When hcp palladium (Pd) is calculated with PET-OMAD-S (machine-learned potential), the lowest optical phonon at the zone centre (negative if imaginary) is 76.02 cm⁻¹, the mean linear thermal expansion coefficient at 300 K is 10.99 10⁻⁶/K, the thermal expansion coefficient across the c axis at 300 K is 15.56 10⁻⁶/K, the thermal expansion coefficient along the c axis at 300 K is 1.855 10⁻⁶/K, the mean Grüneisen parameter at 300 K is 2.371 and the heat capacity at constant pressure at 300 K is 24.46 J/(mol K). In experiments on Pd (Fm-3m), the linear thermal expansion coefficient is 11.9 10⁻⁶/K (273 to 373 K, mean coefficient), the Grüneisen parameter is 2.23 (derived from expansion, compressibility and heat capacity) and the heat capacity is 26 J/(mol K) (298.15 K, evaluated compilation). In experiments on Pd (fcc, Fm-3m), the linear thermal expansion coefficient is 11.8 10⁻⁶/K (293 K) and the linear thermal expansion coefficient is 11.6 10⁻⁶/K (293 to 373 K).
When WMoCuPt (Pmmm) is calculated with PBEsol, the lowest optical phonon at the zone centre (negative if imaginary) is 99.69 cm⁻¹, the mean linear thermal expansion coefficient at 300 K is 8.112 10⁻⁶/K, the mean Grüneisen parameter at 300 K is 2.346, the heat capacity at constant pressure at 300 K is 98.92 J/(mol K) and the entropy at 298.15 K is 142.44 J/(mol K).
We ran PET-OMAD-S (machine-learned potential) on VWMoRu (F4̄3m) and found that its lowest optical phonon at the zone centre (negative if imaginary) is 141.3 cm⁻¹, its mean linear thermal expansion coefficient at 300 K is 6.613 10⁻⁶/K, its mean Grüneisen parameter at 300 K is 1.939, its heat capacity at constant pressure at 300 K is 94.64 J/(mol K) and its entropy at 298.15 K is 123.80 J/(mol K).
When Y₆Al₂N (Fm3̄m) is calculated with r²SCAN, the lowest optical phonon at the zone centre (negative if imaginary) is 47.60 cm⁻¹, the mean linear thermal expansion coefficient at 300 K is 10.87 10⁻⁶/K, the mean Grüneisen parameter at 300 K is 1.310, the heat capacity at constant pressure at 300 K is 217.62 J/(mol K) and the entropy at 298.15 K is 313.47 J/(mol K).
We ran PBEsol on chalcopyrite copper gallium diselenide (CuGaSe2) (I4̄2d) (at p = 0.5 GPa) and found that its lowest optical phonon at the zone centre (negative if imaginary) is 63.15 cm⁻¹, its mean linear thermal expansion coefficient at 300 K is 7.310 10⁻⁶/K, its mean Grüneisen parameter at 300 K is 0.876, its heat capacity at constant pressure at 300 K is 94.84 J/(mol K) and its entropy at 298.15 K is 144.28 J/(mol K). Experiment gives CuGaSe2 (I-42d) at ambient pressure a linear thermal expansion coefficient of 5.2 10⁻⁶/K (along c, 295 K).
When GaB₂N₂P (I4̄m2) is calculated with r²SCAN, the lowest optical phonon at the zone centre (negative if imaginary) is 215.4 cm⁻¹, the mean linear thermal expansion coefficient at 300 K is 5.000 10⁻⁶/K, the thermal expansion coefficient across the c axis at 300 K is 6.658 10⁻⁶/K, the thermal expansion coefficient along the c axis at 300 K is 1.685 10⁻⁶/K, the mean Grüneisen parameter at 300 K is 1.251 and the heat capacity at constant pressure at 300 K is 90.48 J/(mol K).
When Al₄N₃P (Cm) is calculated with PBEsol, the lowest optical phonon at the zone centre (negative if imaginary) is 140.7 cm⁻¹, the mean linear thermal expansion coefficient at 300 K is 3.813 10⁻⁶/K, the mean Grüneisen parameter at 300 K is 0.748, the heat capacity at constant pressure at 300 K is 140.00 J/(mol K) and the entropy at 298.15 K is 112.32 J/(mol K).
We ran PBEsol on LuCuO₂ (R3̄m) and found that its lowest optical phonon at the zone centre (negative if imaginary) is 107.2 cm⁻¹, its mean electronic relative permittivity is 5.204, its mean linear thermal expansion coefficient at 300 K is 0.980 10⁻⁶/K, its mean Grüneisen parameter at 300 K is 0.160, its heat capacity at constant pressure at 300 K is 81.52 J/(mol K) and its entropy at 298.15 K is 105.80 J/(mol K).
When wurtzite zinc selenide (ZnSe) (at p = 4 GPa) is calculated with PET-OMAD-S (machine-learned potential), the lowest optical phonon at the zone centre (negative if imaginary) is 46.07 cm⁻¹, the mean linear thermal expansion coefficient at 300 K is 6.356 10⁻⁶/K, the thermal expansion coefficient across the c axis at 300 K is 7.949 10⁻⁶/K, the thermal expansion coefficient along the c axis at 300 K is 3.170 10⁻⁶/K, the mean Grüneisen parameter at 300 K is 0.823 and the heat capacity at constant pressure at 300 K is 47.10 J/(mol K). In experiments on ZnSe (F-43m) at ambient pressure, the linear thermal expansion coefficient is 7 10⁻⁶/K (298 K, approximate value), the linear thermal expansion coefficient is 7.2 10⁻⁶/K (CVD) and the heat capacity is 49 J/(mol K) (300 K). In experiments on ZnSe (cubic, F-43m) at ambient pressure, the linear thermal expansion coefficient is 7 10⁻⁶/K. In experiments on ZnSe (zincblende, F-43m) at ambient pressure, the Grüneisen parameter is 0 (low-temperature limit, from thermal expansion).
When B₅N₄As (I4̄) is calculated with PET-OMAD-S (machine-learned potential), the lowest optical phonon at the zone centre (negative if imaginary) is 364.7 cm⁻¹, the mean linear thermal expansion coefficient at 300 K is 2.577 10⁻⁶/K, the thermal expansion coefficient across the c axis at 300 K is 1.536 10⁻⁶/K, the thermal expansion coefficient along the c axis at 300 K is 4.658 10⁻⁶/K, the mean Grüneisen parameter at 300 K is 0.869 and the heat capacity at constant pressure at 300 K is 113.3 J/(mol K).
We ran r²SCAN on MgNi₂Al (Fm3̄m) and found that its lowest optical phonon at the zone centre (negative if imaginary) is 169.5 cm⁻¹, its mean linear thermal expansion coefficient at 300 K is 12.54 10⁻⁶/K, its mean Grüneisen parameter at 300 K is 1.717, its heat capacity at constant pressure at 300 K is 92.36 J/(mol K) and its entropy at 298.15 K is 104.64 J/(mol K).
When magnesium metasilicate (MgSiO3) (R3c) is calculated with PBEsol, the lowest optical phonon at the zone centre (negative if imaginary) is 271.8 cm⁻¹, the mean electronic relative permittivity is 3.352, the mean linear thermal expansion coefficient at 300 K is 5.622 10⁻⁶/K, the mean Grüneisen parameter at 300 K is 1.213, the heat capacity at constant pressure at 300 K is 81.95 J/(mol K) and the entropy at 298.15 K is 55.95 J/(mol K). In experiments on MgSiO3 (Pbca), the electronic permittivity is 2.76 (along a, 60 K, polarised infrared reflectance) and the heat capacity is 83.1 J/(mol K) (298.15 K, evaluated compilation). In experiments on MgSiO3 (enstatite, Pbca), the Grüneisen parameter is 1.23 (300 K). In experiments on MgSiO3 (orthoenstatite, Pbca), the linear thermal expansion coefficient is 12 10⁻⁶/K (mean up to 1000 C, approximate). In experiments on MgSiO3 (phase not stated), the standard entropy is 16.22 cal/(mol K) (298 K).